In experiments on C10H5Cl2NO2 (P-1) at ambient pressure, the volume is 11.82 Å³/atom (173 K, diffraction). According to PET-OMat-S+D3(BJ) (machine-learned potential), C10H5Cl2NO2 [P-1] (under an applied pressure of 1 GPa) has a volume of 11 Å³ per atom.